Experimentally, CuInTe2 (I-42d) has a band gap of 1.0 eV. LDA gives chalcopyrite CuInTe2 (remark: doubtful: the gap is so narrow that the bands may be crossed or inverted) a theoretical band-gap energy of 0.09 eV.

PBEsol gives Al3PSb2 (space group I-4m2) (+2.25% shear strain between [001] and [100]) a theoretical band-gap energy of 0.74 eV.

an optimally tuned hybrid with spin-orbit coupling predicts that Sb2SiO5 (space group C2/c, monoclinic) has a theoretical band-gap energy of 5.43 eV.

DD-r2SCANH with spin-orbit coupling predicts that La2MgBe2O6 (lanthanum magnesium beryllium oxide) (space group R-3m, rhombohedral) has a theoretical band-gap energy of 5.79 eV.

HSE06 gives KTe (potassium telluride) (space group P63/mmc, hexagonal) a theoretical band-gap energy of 1.50 eV.

Experimentally, MgZnO2 (alloy, P63mc) has a band gap of 4.5 eV (film). LDA predicts that MgZnO2 (space group P3m1) (+2% biaxial strain in the (0001) plane) has a theoretical band-gap energy of 1.73 eV.

When MgTe (P63mc) is measured, the band gap is 3.49 eV (β, wurtzite, direct). an optimally tuned hybrid with spin-orbit coupling predicts that wurtzite MgTe has a theoretical band-gap energy of 3.94 eV.

Measurements on unstrained CaSi2 (3-layer polytype, R-3m) find a band gap of 0 eV (metallic, no gap). PBE predicts that hR3-CaSi2 ([11-20] axis strained by +2.4%, remaining dimensions unchanged) has a theoretical band-gap energy of 0.00 eV.

r2SCAN gives the Ti-Al compound TiAl2 (space group Immm, orthorhombic) a theoretical band-gap energy of 0.00 eV.

HSE06 gives Ag2ZrBr6 (silver zirconium bromide) (space group R-3, rhombohedral) a theoretical band-gap energy of 2.94 eV.

Experiment gives AlH3 (R-3c) at ambient pressure an optical gap of 3.72 eV (powder, UV-vis diffuse reflectance absorption edge). GW (G₀W₀@PBE) predicts that AlH3 (space group R-3c) (at 15 GPa) has a theoretical band-gap energy of 4.59 eV.

HSE06@PBE gives Y2AsPO8 (space group I-4m2, tetragonal) a theoretical band-gap energy of 6.31 eV.

G0W0 with spin-orbit coupling predicts that ZnBe2I4Br2 (space group P-4n2, tetragonal) has a theoretical band-gap energy of 5.22 eV.

r2SCAN predicts that Sr3Sm2Si3O12 (space group Ia-3d, cubic) (remark: 4f levels left out) has a theoretical band-gap energy of 3.68 eV.

Experiment gives SiC (P63mc) a band gap of 3.3 eV (2H). GW (G₀W₀@PBE) predicts that wurtzite SiC has a theoretical band-gap energy of 3.13 eV.

As measured, unstrained Cu2O (Pn-3m) has a band gap of 2.1 eV (direct). MS2 gives cuprite Cu2O (-0.5% biaxial strain parallel to (001)) a theoretical band-gap energy of 0.71 eV.

HSE06 gives LiSiO (space group P-3m1, trigonal) a theoretical band-gap energy of 0.00 eV.

DD-RSH-CAM with spin-orbit coupling predicts that Al2WO6 (aluminum tungsten oxide) (space group P-31m, trigonal) has a theoretical band-gap energy of 4.63 eV.

In the lab, BaZn2As2 (tetragonal ThCr2Si2-type (beta), I4/mmm) shows a band gap of 0.23 eV (ceramic, four-probe dc conductivity). HSE06 predicts that orthorhombic BaZn2As2 has a theoretical band-gap energy of 0.82 eV.

In the lab, GaP0.75As0.25 (alloy, F-43m) shows a band gap of 2.12 eV (300 K, indirect, single-crystal epitaxial film, optical measurement). HSE06+D3(BJ) predicts that Ga4P3As (space group P3m1) has a theoretical band-gap energy of 1.72 eV.

When ZnP2 (β, monoclinic) is measured, the band gap is 1.6 eV (single crystal, exciton series limit, exciton absorption series). r2SCANh predicts that ZnP2 (zinc phosphide) (space group Pna21, orthorhombic) has a theoretical band-gap energy of 2.19 eV.

DD-RSH-CAM with spin-orbit coupling predicts that Tl2InBr3 (thallium indium bromide) (space group Cmcm, orthorhombic) has a theoretical band-gap energy of 2.42 eV.

When LaPb3 (Pm-3m) is measured, the band gap is 0 eV (Cu3Au type, a metal, no gap). PBE+SOC predicts that LaPb3 (space group Pm-3m) has a theoretical band-gap energy of 0.00 eV.

In the lab, bulk WB (I41/amd) shows a band gap of 0 eV (a metal, no gap). PBE gives alpha-WB (110) (thickness t = 5.5 Å) a theoretical band-gap energy of 0.00 eV.

HSE06 gives K2Be2TeS4 (space group C2/m, monoclinic) a theoretical band-gap energy of 2.53 eV.

r2SCAN predicts that the (110) surface of BaZnF4 (space group Cmc21) (8.0 Å film) has a theoretical band-gap energy of 5.26 eV.

r2SCANh gives CaLaReH6 (calcium lanthanum rhenium hydride) (space group F-43m, cubic) a theoretical band-gap energy of 2.64 eV.

In experiments on PbI2 (P-3m1), the band gap is 2.34 eV (298 K). GW (G₀W₀@r2SCAN) gives 2H-PbI2 (start: r²SCAN) a theoretical band-gap energy of 3.46 eV.

HSE06 gives CsCuZnS2 (cesium copper zinc sulfide) (space group I-4m2, tetragonal) a theoretical band-gap energy of 2.69 eV.

HSE06@PBE predicts that LiBGeO4 (space group I-4) (at 1.5 GPa) has a theoretical band-gap energy of 6.75 eV.

r2SCAN predicts that Ba2OsN4 (barium osmium nitride) (space group P21/m, monoclinic) has a theoretical band-gap energy of 2.44 eV.

HSE06 predicts that Sr3MgSiP4 (space group C2) has a theoretical band-gap energy of 2.07 eV.